First-principles data

When Y₅LaSe₆ [C2/m, monoclinic] is calculated with r2SCAN, the unscreened Drude plasma energy is 5.49 eV, the smallest principal value of unscreened ħω_p is 5.31 eV, the lowest bulk plasmon energy is 2.73 eV, the width of the transparent window on the high-energy side of the plasmon is 0.00 eV, the plasmonic quality factor −ε1/ε2 at 633 nm is 1.7 and the solar energy absorption of an opaque layer is 32 %.
We ran r2SCAN+rVV10 shifted to the HSE06 gap on U₂AcCs₃S₉ [P-3m1, trigonal] and found that its computed absorption onset relative to the band gap is 0.17 eV, its photon energy at which the direct absorption coefficient reaches 10 μm⁻¹ is 1.62 eV, its direct-transition absorption coefficient α(589 nm) is 30 per μm and its theoretical maximum power conversion efficiency of a 0.5 μm thick solar cell from direct absorption is 27.4 %.
When Zn₆PdIrBa₂ [Fm-3m, cubic] is calculated with r2SCAN, the Fermi-level density of states g(EF) in the presence of SOC is 0.23 per eV per atom.
When HgAg₂SiO₄ [I-4, tetragonal] is calculated with PBEsol, the density of electronic states g(E) within roughly 0.2 eV on either side of the Fermi level is 0.088 states/eV per atom.
We ran r2SCAN on NiCr₂B₂ [Immm, orthorhombic] and found that its electron effective mass along a is 1.4 m_0, its c-axis electron effective mass is 2.5 m_0 and its effective mass of electrons along the crystallographic b axis is 3.9 m_0.
We ran r2SCAN+rVV10 on Np₂YRb₃Te₆ [C2/m, monoclinic] and found that its effective mass of electrons along the crystallographic b axis is 0.47 m_0, its electron effective mass along a is 0.56 m_0 and its out-of-plane (⊥ ab) electron effective mass m* is 0.78 m_0.
We ran r2SCAN+rVV10 and PBEsol+U on Mg5MnSb4 [P3m1] and found that its ν of the strongest IR band is 128 1/cm, its IR intensity of the most intense mode is 1378 km/mol, its IR intensity summed over all modes is 4486 km/mol and its highest LO frequency of the IR-active modes is 261 1/cm.
We ran r2SCAN on Ga₃Au₂Ag₂ [C2/m, monoclinic] and found that its reflectance at 450 nm is 67 %, its reflectance at 550 nm is 69 %, its reflectance at 633 nm is 68 % and its reflectance at 650 nm is 69 %.
When MoP2O7 [Pa-3] is calculated with r2SCAN+U, the average Bader volume of Mo is 10.5 Å^3, the average Bader volume of P is 2.7 Å^3 and the average Bader volume of O is 17.0 Å^3.
When Au₂AgCu [P4/mmm, tetragonal] is calculated with r2SCAN, the Re εr at 633 nm wavelength is -11 and the imaginary dielectric function ε2(633 nm) is 4.5.
When MoV₄Ta₅ [Cm, monoclinic] is calculated with r2SCAN, the crystallographic density Dx is 12.58 g cm⁻³, the nearest-neighbor distance averaged over all atoms is 2.673 Å, the a-axis length is 13.05 Å, the lattice parameter b is 4.484 Å, the length of lattice vector c is 5.479 Å and the ∠(a, c) of the conventional cell is 97.55 °.
We ran r2SCAN+rVV10 on Pm-3m MgAu (111)/I4/mmm WSi₂ (110) and found that its ideal work of separation (W_sep) is 2.54 J m-2, its minimum distance across the interface d_min is 2.48 Å and its work function of MgAu minus that of WSi₂ is 0.0767 eV.
Experiment gives CaZnOS (P63mc) a band gap of 4.27 eV (powder, diffuse reflectance). When CaZnOS [P63mc] is calculated with HSEsol, the computed direct gap Eg^dir is 3.99 eV.
We ran r2SCAN on Ga₂RhTi₂ [P4/mbm, tetragonal] and found that its density of states at the Fermi energy is 0.69 per eV per atom.
When AlFe₂Ge [P4/mmm, tetragonal] is calculated with r2SCAN+SOC, the MAE/V is 2.46 MJ/m³ and the magnetic anisotropy energy (MAE) is 0.38 meV per magnetic atom.
When FeCo5Al4 [P4/mmm] is calculated with mBEEF, the density of electronic states g(E) within roughly 0.2 eV on either side of the Fermi level is 0.235 states/eV per atom, the spin polarization near EF is 49.45 % and the maximum local spin moment is 2.987 μB.
When Bi₁₁Sr₄ [P-1, triclinic] is calculated with r2SCAN+rVV10, the ρλ figure of merit along the worst transport axis is 52.8 ×10⁻¹⁶ Ω m².
We ran r2SCAN on Al₂ZnPt₂RhZr₃ [Amm2, orthorhombic] and found that its EFG tensor eigenvalue Vzz for Al is -0.08 ×10²¹ V/m², its size of the Al NMR quadrupolar coupling CQ is 0.292 MHz and its position of the highest-frequency peak in the aluminum NQR spectrum is 0.085 MHz.
When Sn₄Cu₃Au [C2/m, monoclinic] (-0.8% biaxial strain in the (100) plane) is calculated with r2SCAN, the density of electronic states g(E) within roughly 0.2 eV on either side of the Fermi level is 0.304 states/eV per atom, the strain energy per atom is 1.516 meV atom⁻¹ and the average in-plane stress (tensile positive) is -1.392 GPa.
When HgAg₂SiTeS₃ [Cm, monoclinic] is calculated with G0W0@r2SCAN, with spin-orbit coupling where it matters, averaged at 300 K, over all directions, the mean G₀W₀ electron effective mass is 0.22 m_0.
We ran r2SCAN+SOC on free carriers (electrons) in trigonal GST (remark: The undoped crystal's own electrons and holes change the coefficient by 10 μV/K or more up to 10¹⁸ per cm³ at 300 K, up to 10¹⁹ at 600 K and up to 10²⁰ at 900 K, and the second set's often at heavier doping and lower temperature too. Those values, of which some even have their sign reversed, hang on the gap, and on giving electrons and holes the same relaxation time. r2SCAN usually makes a gap too narrow. HSE06 gives these bands a gap of 0.25 eV) and found that its Seebeck coefficient at 900 K and a carrier concentration of 1e+21 cm⁻³ is -126 μV K⁻¹.
We ran r2SCAN on Ti5MoMn4 [P4/mmm] and found that its EFG tensor eigenvalue Vzz for Mo is 3.79 ×10²¹ V/m², its asymmetry parameter of the electric field gradient at Mo is 0.00, its size of the Mo NMR quadrupolar coupling CQ is 2.02 MHz and its position of the highest-frequency peak in the molybdenum NQR spectrum is 0.605 MHz.
We ran r2SCAN on In₂Y [I4₁/amd, tetragonal] and found that its E_form is -0.6 eV per atom.
We ran HSE06 on MnY₂Te₄ [Fd-3m, cubic] and found that its computed energy gap is 1.2 eV.